First-principles data

Ba2Gd2Si4O13 in C2/c / r2SCAN meta-GGA / vibrational contribution to the entropy at 50 K 34 J/(mol K) / vibrational contribution to the entropy at 100 K 111 J/(mol K) / vibrational contribution to the entropy at 200 K 267 J/(mol K) / vibrational contribution to the entropy at 298 K 399 J/(mol K) / vibrational contribution to the entropy at 600 K 693 J/(mol K) / vibrational contribution to the entropy at 1000 K 941 J/(mol K)
ScAuSi in P-6m2 / r2SCAN meta-GGA / E_hull 0.0 meV per atom / cohesive energy 4.84 eV per atom / total DOS at the Fermi energy 0.12 per eV per atom / band-structure Sommerfeld coefficient γ_band 0.81 mJ/(mol K²) / crystal density 8.46 g cm⁻³ / formation energy per atom including spin-orbit coupling -0.838 eV per atom
AlRu3La2 in P6_3/mmc / r2SCAN meta-GGA / E_hull 93 meV per atom / cohesive energy 5.36 eV per atom / total DOS at the Fermi energy 0.73 per eV per atom / band-structure Sommerfeld coefficient γ_band 10.26 mJ/(mol K²) / crystal density 8.73 g cm⁻³
Sr3Au2Al4 in C2/m / r2SCAN meta-GGA / E_hull 55 meV per atom / cohesive energy 3.45 eV per atom / total DOS at the Fermi energy 0.49 per eV per atom / band-structure Sommerfeld coefficient γ_band 10.53 mJ/(mol K²) / crystal density 5.36 g cm⁻³ / formation energy per atom including spin-orbit coupling -0.514 eV per atom
Mn2TiSb in Fm-3m, (110) slab, d_slab = 4.2 Å / PBEsol+DMFT / γ_el 76.08 mJ/(mol K²)
Mo2VNb in P4/mmm / PET-OMAD-S (machine-learned potential) / entropy S at T = 298.15 K 115.32 J/(mol K)
V4CoTiHf2Ge4 in Amm2, under 10 GPa / PBEsol+DMFT / γ_el 18.13 mJ/(mol K²)
AuSiNS in Pccn / PET-MAD, harmonic, on a structure that the potential relaxed and DFT didn't / first phononic band gap edge ratio from a machine-learned interatomic potential (upper/lower, 1 when there is no gap) 1.04 / E_ZP (ML potential) 69.6 meV per atom / vibrational entropy at 298 K by a learned potential 94.4 J/(mol K)
Al2AuAgSr in Imm2 / r2SCAN meta-GGA / E_hull 72 meV per atom / cohesive energy 3.49 eV per atom / total DOS at the Fermi energy 0.39 per eV per atom / band-structure Sommerfeld coefficient γ_band 4.55 mJ/(mol K²) / crystal density 6.71 g cm⁻³ / formation energy per atom including spin-orbit coupling -0.445 eV per atom
PaScK2Se4 in P2/m / r2SCAN+rVV10 / E_hull 33 meV per atom / cohesive energy 4.67 eV per atom / total DOS at the Fermi energy 0.38 per eV per atom / band-structure Sommerfeld coefficient γ_band 7.12 mJ/(mol K²) / crystal density 5.07 g cm⁻³ / formation energy per atom including spin-orbit coupling -1.705 eV per atom
Y2Ga2Al in Immm / r2SCAN meta-GGA / E_hull 53 meV per atom / cohesive energy 4.16 eV per atom / total DOS at the Fermi energy 0.61 per eV per atom / band-structure Sommerfeld coefficient γ_band 7.20 mJ/(mol K²) / crystal density 5.24 g cm⁻³
Ni2UB2C in I4/mmm / r2SCAN meta-GGA / E_hull 0.0 meV per atom / cohesive energy 6.23 eV per atom / total DOS at the Fermi energy 0.79 per eV per atom / band-structure Sommerfeld coefficient γ_band 11.22 mJ/(mol K²) / crystal density 10.01 g cm⁻³ / formation energy per atom including spin-orbit coupling -0.451 eV per atom
Mg4CuO5 in I4/mmm / r2SCAN+U / E_hull 42 meV per atom / total DOS at the Fermi energy 0.06 per eV per atom / band-structure Sommerfeld coefficient γ_band 1.4 mJ/(mol K²) / crystal density 4.28 g cm⁻³
MnGe in Pm-3m, cell parameters taken from MnSi / PBEsol+DMFT / γ_el 7.346 mJ/(mol K²) [expt.: unstrained MnGe (P213): Sommerfeld coefficient 16 mJ/(mol K²)]
WSc in P4/nmm / r2SCAN meta-GGA / E_hull 141 meV per atom / cohesive energy 5.86 eV per atom / total DOS at the Fermi energy 0.72 per eV per atom / band-structure Sommerfeld coefficient γ_band 3.38 mJ/(mol K²) / crystal density 9.60 g cm⁻³ / formation energy per atom including spin-orbit coupling 0.155 eV per atom
HgMg3Te4 in P-43m / r2SCAN+rVV10, harmonic, at constant volume / molar heat capacity at constant volume at 298 K (harmonic, r²SCAN) 189.6 J/(mol K)